strontium iron molybdenum oxide in P2<sub>1</sub>/c by r²SCAN+U => mean atomic volume 12 A^3/atom [experimental value: Sr2FeMoO6 (I4/mmm): volume = 12.28 Å³/atom (diffraction)]